DFT results

Task: estimate the r2SCAN meta-GGA result for Ca2Ir2Sn (Immm, No. 71).
Answer: imaginary part of the dielectric constant due to interband transitions at 0.5 eV 21, imaginary part of the dielectric constant due to interband transitions at 0.75 eV 13, imaginary part of the dielectric constant due to interband transitions at 1 eV 15, imaginary part of the dielectric constant due to interband transitions at 1.25 eV 13, imaginary part of the dielectric constant due to interband transitions at 1.5 eV 14 and imaginary part of the dielectric constant due to interband transitions at 2 eV 16

Task: estimate the r2SCAN meta-GGA result for Sc3NbRu4 (I4/mmm).
Answer: PDOS(E_F) of scandium 3d orbitals per eV per atom of Sc 0.25, PDOS(E_F) of niobium 4d orbitals per eV per atom of Nb 0.41 and PDOS(E_F) of ruthenium 4d orbitals per eV per atom of Ru 0.27

Task: estimate the r2SCAN+rVV10 result for a dilute solid solution of iridium in Cu2GeTe3 (Imm2, No. 44) (remark: it replaces Ge; with a chemical potential of -0.14 eV for the replaced atom).
Answer: impurity solution energy relative to its pure element 0.59 eV

Q: What does r2SCAN meta-GGA give for Y4PtAl3 (Pmm2, No. 25)?
A: The calculated band-gap energy is 0.00 eV.

Q: What does DD-RSH-CAM give for W replacing Ta in wolframite-type GaTaO4?
A: The FWHM at 300 K of the luminescence from hole capture by a centre of charge 0 is 0.75 eV.

Q: What does r2SCAN meta-GGA give for LaPd4Se2 (P42/mnm, No. 136)?
A: The unscreened Drude plasma energy is 2.68 eV, the smallest principal Drude plasma energy ħω_p is 1.85 eV, the position of the lowest plasmon resonance is 12.67 eV, the fraction of incident sunlight absorbed by an opaque specimen is 50 %, the daylight transmittance of a 10 nm film is 28 % and the spectral width of the hyperbolic regime is 0.00 eV.

Q: What does r2SCAN meta-GGA give for the 193Ir Mössbauer spectrum of Sr6IrAu2 (Pnnm, No. 58)?
A: The Ir isomer shift δ (vs. Ir metal) is 2.88 mm/s.

Q: What does r2SCAN+rVV10 shifted to the HSE06 gap give for C4H8AgBF4S2 (P-1, No. 2)?
A: The index of refraction at 589 nm along a principal axis tilted 44° from b is 1.71, the n(589 nm) at 44° from c is 1.75 and the RI at 589 nm (vibration direction 29° from a) is 1.78.

Q: What does r2SCAN+rVV10 give for P21/c ZrO2(11-1) on Immm Li2PdO2(001)?
A: The work of separation W_sep is 1.46 J/m^2, the shortest distance across the interface is 1.85 Å and the interfacial dipole shift is 1.52 eV.

Task: estimate the PET-OMat-S (machine-learned potential) result for MgHfPtZn (F-43m, No. 216).
Answer: lowest zone-center optical phonon frequency (negative if imaginary) 90.38 cm-1

Q: What does r2SCAN meta-GGA give for BaMoS4 (I41/a, No. 88)?
A: The ΔE_f is -1.19 eV atom⁻¹.

Q: What does r2SCAN meta-GGA give for NpCuPO (P4/nmm, No. 129)?
A: The average volume per atom is 14.7 A^3/atom.
When NpCuPO (P4/nmm) is measured, the volume is 14.57 Å³/atom (100 K, diffraction).

Task: estimate the r2SCAN+rVV10 result for GeTe (Pnma).
Answer: elastic modulus c44 38.9 GPa, elastic modulus c55 9.6 GPa and elastic modulus c66 10.6 GPa

Q: What does a dielectric-dependent hybrid + SOC give for the β-(Al0.75In0.25)2O3/β-AlIn0.25Ga0.75O3 heterojunction, pseudomorphic on β-AlIn0.25Ga0.75O3(010) (remark: this method failed a lab check: barrier for holes)?
A: The VBO (β-(Al0.75In0.25)2O3 − β-AlIn0.25Ga0.75O3) is -0.172 eV.

Q: What does r2SCAN meta-GGA give for Ag2CuAlO4 (P2/m, No. 10)?
A: The bulk modulus B is 163 GPa.

Q: What does r2SCAN meta-GGA give for Li2Sr3Zn2P4 (P-3m1, No. 164)?
A: The average Li Bader charge is 0.84 e, the average Sr Bader charge is 1.41 e, the average Zn Bader charge is 0.63 e and the average P Bader charge is -1.80 e.

Task: estimate the LAK result for CsLiCdTe2 (I-4m2, No. 119).
Answer: average volume per atom 36.1 A^3/atom

Q: What does r2SCAN shifted to the HSE06 gap give for BaAl2TiO6 (C2/c, No. 15)?
A: The refractive index at 589 nm nearly parallel to a* is 1.75, the refractive index along the b axis at 589 nm is 1.82 and the n(589 nm) at 7° from c is 1.84.

Q: What does r2SCAN meta-GGA give for Pt2PdIn (P4/mmm, No. 123)?
A: The Pt 5d PDOS per atom integrated over occupied states is 9.0, the DOS-weighted average of E − E_F over occupied Pt 5d states is -2.89 eV, the Pd 4d PDOS per atom integrated over occupied states is 9.3, the DOS-weighted average of E − E_F over occupied Pd 4d states is -2.77 eV, the In 5s PDOS per atom integrated over occupied states is 1.1 and the DOS-weighted average of E − E_F over occupied In 5s states is -6.22 eV.

Q: What does r2SCAN meta-GGA give for VOCl (Pmmn, No. 59)?
A: The interlayer sliding barrier is 1.49 meV/Å^2 and the sliding energy barrier (higher value if there are two interlayer gaps) is 1.49 meV/Å^2.

Q: What does r2SCAN+rVV10 give for Cs2Si2Se5 (C2/c, No. 15)?
A: The hole effective mass at 7° from the a* axis is 3.2 mₑ, the hole effective mass along b is 4.9 mₑ and the hole effective mass at 7 degrees from the crystallographic c direction is 19 mₑ.

Q: What does r2SCAN+rVV10 give for C30H20Cu4N2O16 (P-1, No. 2)?
A: The average N Bader charge is -1.31 e, the average H Bader charge is 0.15 e, the average Cu Bader charge is 1.26 e, the average C Bader charge is 0.47 e and the average O Bader charge is -1.23 e.

Q: What does r2SCAN+rVV10 give for Tl5US5 (C2/m)?
A: The average Tl Bader charge is 0.56 e, the average U Bader charge is 2.14 e and the average S Bader charge is -0.99 e.

Q: What does r2SCAN+rVV10 give for PtGeTe4 (C2/m)?
A: The Ge-site V_zz is 3.06 ×10²¹ V/m², the EFG asymmetry (Ge) is 0.81, the abs(C_Q) for Ge is 14.5 MHz and the highest NQR transition frequency for Ge is 2.29 MHz.

Q: What does HSE06 hybrid DFT give for a disordered solid solution of CdSn0.633Si0.367P2 (I-42d, No. 122)?
A: The calculated band-gap energy is 1.68 eV.

Task: estimate the r2SCAN+U shifted to the HSE06 gap result for PrFeGe2O7 (P21/c, No. 14) (remark: 4f levels left out).
Answer: direct optical absorption onset E_onset at 1 μm⁻¹ 4.05 eV, calculated E_onset − E_g 0.00 eV, direct optical absorption onset E_onset at 10 μm⁻¹ 4.52 eV, linear absorption coefficient (direct transitions, 589 nm) 0.00 per μm and ideal solar conversion efficiency of a 0.5 micron thick PV cell without phonon-assisted absorption 0.0 %

Q: What does r2SCAN+rVV10 give for Ba2ScGaSe5 (Cmc21, No. 36) (at 300 K)?
A: The wavenumber below which modes carry 50% of the heat in a polycrystal with 100 nm grains is 47 cm-1 and the wavenumber below which modes carry 90% of the heat in a polycrystal with 100 nm grains is 130 cm-1.

Task: estimate the r2SCAN+rVV10 with HSE06 band edges result for Nb on Mo's site in In2MoO4(TeO3)2 (P21/c).
Answer: ZPL energy for electron capture by the 0 charge state 2.71 eV, relaxation energy E_rel (electron capture, initial charge 0) 1.05 eV, mean phonon energy of the q → q − 1 electron-capture transition with q = 0 60 meV, classical electron capture barrier ΔE_b (initial charge 0) 0.65 eV, luminescence peak if a centre of charge 0 captures an electron radiatively 1.66 eV and PL band width W(300 K) for electron capture by the 0 state 0.65 eV

Q: What does DFT (PBEsol) give for InSn (Pmmn, No. 59) (remark: doubtful)?
A: The cell parameter a is 3.246 Å, the b is 5.521 Å, the c-axis lattice parameter is 5.779 Å and the average nearest-neighbour interatomic distance is 3.246 Å.

Q: What does r2SCAN+rVV10 with HSE06 band edges give for W replacing B in h-BN?
A: The ZPL position for hole capture by a center of charge 0 is 3.05 eV, the structural relaxation energy after a defect of charge 0 captures a hole is 0.71 eV, the average phonon energy for hole capture in charge state 0 is 97 meV, the Huang–Rhys factor (lower bound) for hole capture in the 0 charge state is 7.4, the classical barrier for nonradiative hole capture in charge state 0 is 1.92 eV and the emission peak energy for radiative hole capture in charge state 0 is 2.34 eV.

Q: What does r2SCAN+rVV10 give for Na2AuSb (Cmcm)?
A: The average volume per atom is 25.1 A^3/atom.
When Na2AuSb (Cmcm) is measured, the volume is 25.62 Å³/atom (diffraction).

Q: What does r2SCAN+rVV10 give for SnAsTe3 (R3m, No. 160)?
A: The electronic density of states at the Fermi level N(E_F) is 0.47 per eV per atom.